Values from experiment

Experiment gives USi3 (AuCu3 type, Pm-3m, Z = 1, given as U-U distance) a unit cell volume of 65.94 Å³. Experiments find that BaEr2ZnO5 (Pnma, Z = 4, powder X-ray Rietveld refinement) has a unit cell volume of 493.3 Å³. Experiment gives SiO2 (P3121, Z = 3, diffraction) a unit cell volume of 113 Å³. Experiment gives LiAlSe2 (Pna21, 16 atoms per cell, single crystal, single-crystal X-ray diffraction) a unit cell volume of 367.9 Å³. Experiments find that Ca4Sr(PO4)3F (fluorcaphite, P63, Z = 2) has a unit cell volume of 545.4 Å³. Experiments find that Dy4NiMg (F-43m, Z = 16, X-ray diffraction) has a unit cell volume of 2488 Å³. Experiment gives CoH16C6N6O12 (Pnnm, Z = 2, 293 K, diffraction) a unit cell volume of 745.3 Å³. Experiments find that CuFeCoGe2 (alloy, orthorhombic, CuFe2Ge2 type, Pmma, Z = 2, 300 K, powder XRD) has a unit cell volume of 131.8 Å³. Experiment gives CaZn5 (P6/mmm, 6 atoms per cell) a unit cell volume of 105.8 Å³. Experiment gives PuP (rocksalt, Fm-3m, 8 atoms per cell, in equilibrium with phosphorus) a unit cell volume of 179.8 Å³. Experiment gives EuB2Ir2 (Fddd, Z = 8, diffraction) a unit cell volume of 599.6 Å³. Experiment gives Ni3P (Fe3P type, I-4, 32 atoms per cell) a unit cell volume of 351.7 Å³.